* HfGe4S6 [P-1]: an optimally tuned hybrid with spin-orbit coupling calculated electronic band gap 2.0 eV
* FeLiC<sub>2</sub>O<sub>6</sub> [#148]: PET-OMat-S (machine-learned potential) (remark: not the ground state; without LO-TO splitting) highest optical phonon frequency at Γ 1378 1/cm
* cobalt disilicide (110) [Fm-3m]/BiGaO<sub>3</sub> (001) [Pcca]: r2SCAN+rVV10 minimum interfacial distance 1.69 Å, dipole potential step across the interface 0.08 eV
* Co<sub>3</sub>CrZr<sub>2</sub> [#166]: r2SCAN meta-GGA Zr local moment -0.41 Bohr magnetons, Cr local moment 2.24 Bohr magnetons, Co local moment 1.42 Bohr magnetons
* Y<sub>3</sub>CaSe<sub>4</sub> [#139]: r2SCAN meta-GGA atomic volume 24 Å³ per atom
* Sc<sub>4</sub>GeSiC [#63]: r2SCAN meta-GGA mean net atomic charge of Sc from Bader analysis 1.60 e, mean net atomic charge of Ge from Bader analysis -2.08 e, mean net atomic charge of Si from Bader analysis -2.13 e, mean net atomic charge of C from Bader analysis -2.20 e
* Ca2Pt2Ga [C2/m]: HISS calculated electronic band gap 0.0 eV
* ZrPdIn5 [P4/mmm]: r2SCAN meta-GGA ΔE<sub>f</sub> -0.3 eV per atom
* Sc4SeS2 [R-3m]: r2SCAN meta-GGA vibrational free energy at 50 K 39 meV atom⁻¹, vibrational free energy at 100 K 37 meV atom⁻¹, vibrational free energy at 200 K 23 meV atom⁻¹, vibrational free energy at 298 K -1 meV atom⁻¹, vibrational free energy at 600 K -117 meV atom⁻¹, vibrational free energy at 1000 K -329 meV atom⁻¹
* LaNbO4 [I41/a]: DD-RSH-CAM calculated electronic band gap 7.3 eV [experiment: LaNbO4 (C2/c): optical gap = 4.35 eV (from a fit that allows for excitons, at an unstated temperature, by diffuse reflectance, on a powder)]
* C24H20N2O10 [P1]: r2SCAN+rVV10 2p orbital population per C atom (occupied states) 2.6, occupied C 2p band centre relative to the VBM -5.04 eV, 1s orbital population per H atom (occupied states) 0.6, occupied H 1s band centre relative to the VBM -6.02 eV, 2p orbital population per O atom (occupied states) 4.7, occupied O 2p band centre relative to the VBM -3.26 eV
* VFeAsO<sub>6</sub> [#102]: r2SCAN+U ΔE<sub>f</sub> -1.8 eV per atom
* Cu<sub>2</sub>Co<sub>3</sub> [#166]: EAM (force field) VRH shear modulus G 58.21 GPa, Young's modulus (Voigt–Reuss–Hill average) 154.2 GPa, elastic tensor component C<sub>11</sub> 254.2 GPa, elastic tensor component C<sub>12</sub> 109.1 GPa, elastic tensor component C<sub>13</sub> 83.07 GPa, elastic tensor component C<sub>33</sub> 263.4 GPa
* AlNaK<sub>2</sub>P<sub>2</sub> [#72]: r2SCAN+rVV10 3p orbital population per K atom (occupied states) 6.0, occupied K 3p band centre relative to the VBM -14.53 eV, 3p orbital population per Al atom (occupied states) 1.9, 3p orbital population per P atom (occupied states) 4.5, occupied P 3p band centre relative to the VBM -1.49 eV
* Ga<sub>2</sub>SrO<sub>4</sub> [#14], (001)-oriented surface, outermost layer 3 O, subsurface O, from the bulk band edges: r2SCAN meta-GGA surface electron affinity χ 2.9 eV
* brannerite-type V<sub>2</sub>CdO<sub>6</sub>: r2SCAN meta-GGA atomic volume 12 Å³ per atom [experiment: volume = 12.01 Å³/atom (diffraction)]
* Bi<sub>2</sub>S<sub>3</sub> [#165]: rev-vdW-DF2 magnetization M 0.0 Bohr magnetons per atom
* Sc2VGaC [P4/mmm]: r2SCAN meta-GGA CIELAB lightness 76, a* (CIELAB colour) -1, CIELAB b* (+ yellow, − blue) 0.00, C*<sub>ab</sub> 1
* DySm<sub>2</sub>Li<sub>3</sub>Se<sub>6</sub> [#12]: r2SCAN shifted to the HSE06 gap long-wavelength refractive index 2.48, high-frequency relative permittivity 6.17, 589 nm refractive index 2.67, Δn(λ → ∞) 0.111, birefringence (λ = 589 nm) 0.150, photon energy hν at the 1 per micron onset of direct absorption 3.32 eV
* α-V<sub>2</sub>CoO<sub>6</sub>: r2SCAN+U largest sphere-integrated spin magnetisation 2.57 Bohr magnetons [experiment: ordered moment = 4.77 μB (for Co, including a large orbital part, at 4 K, by neutron diffraction, on a powder)]
* Gd<sub>2</sub>SrO<sub>4</sub> [#62], neutral O vacancy, oxygen-rich environment: r2SCAN meta-GGA formation enthalpy 6.9 eV
* FeNi14Si [P4/mmm], neutral Si-on-Ni antisite (site 3 of 5), 32-atom cell: r2SCAN meta-GGA DOS near E<sub>F</sub> (about ±0.4 eV) 0.915 states/eV per atom, spin polarization near E<sub>F</sub> -59.52 %, net μ<sub>spin</sub> per cell 21.11 Bohr magnetons, largest single-site spin moment (m<sub>max</sub>) 3.160 Bohr magnetons
* Tb3CuSiSe7 [P63]: r2SCAN meta-GGA mean net atomic charge of Tb from Bader analysis 1.90 e, mean net atomic charge of Cu from Bader analysis 0.27 e, mean net atomic charge of Si from Bader analysis 2.24 e, mean net atomic charge of Se from Bader analysis -1.17 e
* palladium (111)/caesium chloride-type ruthenium monosilicide (110) interface: r2SCAN+rVV10 (remark: this method failed its lab check) work of separation W<sub>sep</sub> 4.00 J m⁻², W<sub>adh</sub> (upper limit 2 × metal surface energy) 3.78 J m⁻², contact angle (CA) 0 degrees